Simulation summary

Y4PtAg3 [Pmm2] / r2SCAN / hyperbolic window width 0.00 eV / mean imaginary part of the interband dielectric function from 800 to 2500 nm 40
cubic BaNbO3 (100) deposited on fcc Cu (111), lattice match 3 / r2SCAN+rVV10 / work of separation W_sep 1.54 J/m^2 / shortest distance across the interface 3.14 Å / contact potential difference Φ(film) − Φ(substrate) -2.67 eV
Ca2LaRhO6 [P21/c] / r2SCAN / elastic constant C44 43.8 GPa / elastic constant C55 42.3 GPa / elastic constant C66 58.7 GPa / elastic constant C15 0.8 GPa / elastic constant C25 24.1 GPa / elastic constant C35 -8.2 GPa
Ca6Ge2NF [Fm-3m] / r2SCAN (remark: has imaginary modes) / ε_inf 13.7 / index of refraction (n) 3.70 / birefringence Δn 0.000 / reflectivity below the band gap 0.330 / high-frequency polarizability α∞ 42.0 Å³ per formula unit / max. polar LO freq. 491 cm^-1
Sn2S3 [C2/m] / r2SCAN / average volume per atom 25 Å³ per atom; vs observed: Sn2S3 (Pnma): volume 23.34 Å³/atom (diffraction)
(001) ordered Hg0.75Cd0.25S surface [I-42m], outermost layer a half-occupied layer of Hg, subsurface 2 S, from the bulk band edges / HSE06 / surface ionization potential 6.0 eV
Rb2K5O2I3 [I4/mmm] / r2SCAN+rVV10 / in-plane (ab) electron effective mass 0.35 m_0 / effective electron mass in the c direction 0.39 m_0
Sr2Pd6Ge3 [P-62m] / r2SCAN / small-sphere absorption in water over the 400–700 nm range 19 μm²/μm³ / small-sphere absorption in water over the 700–1350 nm range 7.2 μm²/μm³
NiCoPuO6 [P-31c] / r2SCAN+U shifted to the HSE06 gap / n(0) 2.65 / ε_inf 7.05 / index of refraction n for 589 nm light 2.97 / zero-frequency electronic birefringence Δn(0) 0.268 / birefringence at 589 nm 0.276 / lowest photon energy with direct absorption coefficient α_dir ≥ 1 μm⁻¹ 2.27 eV
MgGeTeO6 [P-31c], V_Ge (q = 0), Ge-rich limit / r2SCAN / defect formation enthalpy ΔHf 10.7 eV
WNi3 [Pmmn] / PBEsol / ΔHf -0.1 eV per atom
CaPdAuBi [F-43m] / r2SCAN / absorptive part of the interband relative permittivity at 3 eV 10 / absorptive part of the interband relative permittivity at 5 eV 7.9
Ti3SiC2 [P63/mmc] / r2SCAN / pressure derivative of the highest mode frequency 3.6 cm-1/GPa / γi of the highest-frequency mode 1.03 / smallest Gruneisen parameter of phonon modes at 50 cm-1 and above 0.95 / bulk modulus of elasticity 193 GPa; vs observed: bulk modulus 206 GPa (diamond-anvil cell XRD)
In5Ga2N3As4 [R3m] / HSE06 / calculated energy gap 0.0 eV
BaHfAs2O8 [C2/m], at a pressure of 16 GPa / PBEsol / lowest Γ-point phonon frequency excluding acoustic modes (imaginary reported as negative) -62.09 cm^-1 / ⟨ε∞⟩ 3.824 / orientationally averaged refractive index in the long-wavelength limit 1.956
Ti3GaC2 [P63/mmc] / r2SCAN / density ρ 5.26 g/cc / energy above the lowest-energy combination of other phases -9 meV per atom / cohesive energy 6.28 eV per atom / density of states at the Fermi level 0.28 per eV per atom